formula, symmetry, system, functional, volume [Å³/atom], experiment
C26H34Cl4NOPPd, P1, -, r²SCAN+rVV10, 10, -
InPt2Y, P63/mmc, -, r2SCAN meta-GGA, 20, -
MnP-type palladium monosilicide, -, -1% biaxial strain in the (001) plane, DFT-LDA, 14, unstrained PdSi (Pnma): volume 14.65 Å³/atom (diffraction)
AuNb4Ta5, P4/mmm, -, r2SCAN meta-GGA, 18, -